First-principles data

Compound	Space group	System	measured	Functional	Remark	Result
amorphous silicon boron oxynitride (Si0.86B0.14O0.291N1.093)	-	-	-	r²SCAN+rVV10	a learned potential made the glass	longitudinal acoustic (LA) sound velocity vLA 9.48 km s⁻¹; transverse speed of sound 5.45 km s⁻¹
hcp Y	-	-	shear modulus 25.8 GPa (hcp), Young's modulus 66 GPa, Poisson's ratio 0.27 (α), C11 77.9 GPa (295 K, measured values compiled by Hearmon), C12 29.3 GPa (hexagonal, single crystal, 75 K), C13 21 GPa (hcp, single crystal, 350 K)	HSEsol	-	shear modulus (isotropic average) 30.8 GPa; Young's modulus (isotropic average) 74.8 GPa; Poisson's ratio (polycrystalline average) 0.213; elastic constant C11 87.7 GPa; elastic constant C12 30.8 GPa; elastic constant C13 17.3 GPa
orthorhombic NiIrO4	Cmmm, no. 65	-	-	r²SCAN+U	-	bulk-to-shear modulus ratio 2.20; vl 6.04 km s⁻¹; transverse speed of sound 3.22 km s⁻¹; mean acoustic wave velocity 3.59 km s⁻¹; Debye temperature θD 491 K; minimum lattice contribution to the thermal conductivity 1.5 W m⁻¹ K⁻¹
tetragonal ScRhSn4	I4/mcm, no. 140	-	-	r2SCAN	-	per-atom electron population of the occupied Sn(5p) states 2.6; centroid of the occupied Sn 5p PDOS (EF = 0) -3.03 eV
amorphous tin-oxygen (33.3 at.% Sn and 66.7 at.% O)	-	vacant Sn site (Va_Sn)	-	HSE06	this method missed its lab check; a learned potential made the glass; only 2 of 6 sites gave a value	σ[ε_vert(-3→-2) − E_VBM] over sites 0.20 eV
tetragonal NaAlSi	P4/nmm, no. 129	-	-	r²SCAN + SOC	The undoped crystal's own electrons and holes change the coefficient by 10 μV/K or more up to 10²¹ per cm³ at 300 K, up to 10²¹ at 600 K and up to 10²¹ at 900 K, and the second set's often at heavier doping and lower temperature too. Those values hang on the overlap, and on giving electrons and holes the same relaxation time. r2SCAN can close a real gap. HSE06 gives these bands no gap	intrinsic charge-carrier density (ni, 300 K) 2.2e+20 per cm³; intrinsic charge-carrier density (ni, 600 K) 2.7e+20 per cm³; intrinsic charge-carrier density (ni, 900 K) 3.3e+20 per cm³
LaO(NO3)	Pcca	electrons	-	r²SCAN + SOC	The electrons are so heavy that they may hop rather than move in bands, which the calculation assumes	largest ratio of power factor to scattering time at 300 K 8.0 ×10¹⁰ W/(m K² s); largest ratio of power factor to scattering time at 600 K 10 ×10¹⁰ W/(m K² s); largest ratio of power factor to scattering time at 900 K 10 ×10¹⁰ W/(m K² s)
triclinic C28H32Br2CuN8O2	P-1, no. 2	-	-	HSE06	-	largest magnitude of the magnetisation integrated over one Cu-centred atomic sphere 0.75 μB